DFT results

formula, space group, system, functional, remark, result, experiment
K2UO2I4, "C2/m, monoclinic", -, r2SCAN+rVV10, -, calculated smallest same-k valence-to-conduction gap with SOC 1.32 eV, -
HgTe, F-43m, -, PBEsol, -, volume 34.5 Å3/atom, volume = 33.70 Å³/atom (diffraction)
Ba4Ge5Si2, "P2/m, monoclinic", -, r2SCAN, -, color coordinate L* 72; a* -1; CIELAB b* 1; CIELAB chroma C* 2, -
Mg4Pt2GaAl, "P-6m2, hexagonal", -, r2SCAN, -, free-carrier plasma energy without interband screening 5.50 eV; smallest principal Drude plasma energy ħω_p 2.88 eV; ħω of the lowest plasmon 14.82 eV; absorptance averaged over the solar spectrum in the opaque limit 42 %; daylight transmittance of a 10 nm film 26 %; width of the hyperbolic region 0.12 eV, -
YCoNi2Ga4, "R-3m, rhombohedral", -, r2SCAN, "metallic, and in good metals electrons carry most of the heat", B/G 2.03; longitudinal wave speed c_L 5.07 km/s; S-wave velocity V_S 2.76 km/s; mean acoustic wave velocity 3.08 km/s; T_D 372 K; minimum phonon thermal conductivity 0.97 W/mK, -
Ca2AlBiO6, "R3, rhombohedral", -, PBEsol+D3, -, calculated energy gap 2.03 eV, -
1L-MgI2/1L-ZrNI, -, -, HSE06 with r2SCAN's spin-orbit shift, -, calculated bandgap of ZrNI 1.17 eV; calculated bandgap of MgI2 4.25 eV, -
Dy6FeTe2, "P-62m, hexagonal", -, r2SCAN+rVV10, without LO-TO splitting, highest phonon wavenumber at q = 0 (without LO–TO splitting) 202 cm^-1, -
HgNi2S3, "P-3m1, trigonal", -, r2SCAN, -, average Hg Bader charge 0.31 e; average Ni Bader charge 0.61 e; average S Bader charge -0.51 e, -
BeZnSn2Sb4, "I-4, tetragonal", -, Boltzmann equation in r2SCAN, -, "lattice thermal conductivity anisotropy ratio κ_max/κ_min at room temperature (BTE, r2SCAN) 1.11; smallest principal value of the lattice thermal conductivity tensor at room temperature from the Boltzmann transport equation with r²SCAN 13.29 W/mK; mean phonon Γ/ω (r2SCAN, 300 K) 0.6 %; lattice thermal conductivity (κ_xx + κ_yy + κ_zz)/3 at room temperature (r2SCAN, BTE) 14.25 W/mK", -
cinnabar (mercury sulfide), -, positive charge carriers (holes), r2SCAN + SOC, -, (PF/τ)_max (300 K) 13 ×10¹⁰ W/(m K² s); (PF/τ)_max (600 K) 29 ×10¹⁰ W/(m K² s); (PF/τ)_max (900 K) 42 ×10¹⁰ W/(m K² s), -
AlCl4, "C2/m, monoclinic", -, r2SCAN+rVV10, -, volume 26.6 Å3/atom, -
MnMoN2, Pbcm, -, r2SCAN, -, "RMS atomic displacement (Mn, a axis, 298 K) 0.085 Å; rms displacement of Mn along the b axis at 298 K 0.081 Å; rms displacement of Mn along c at 298 K 0.063 Å; RMS atomic displacement (Mo, a axis, 298 K) 0.042 Å; rms displacement of Mo along the b axis at 298 K 0.043 Å; rms displacement of Mo along c at 298 K 0.046 Å", -
RbCaAuS2, Cmme, -, HSE06, -, lowest Γ-point phonon frequency excluding acoustic modes (imaginary reported as negative) -33.34 cm^-1, -
Hf2SnVO8, "Cmm2, orthorhombic", -, PBEsol, -, compression modulus 219 GPa, -
CuZn3, "I4/mmm, tetragonal", -, PBEsol, -, volume 12.9 Å3/atom, -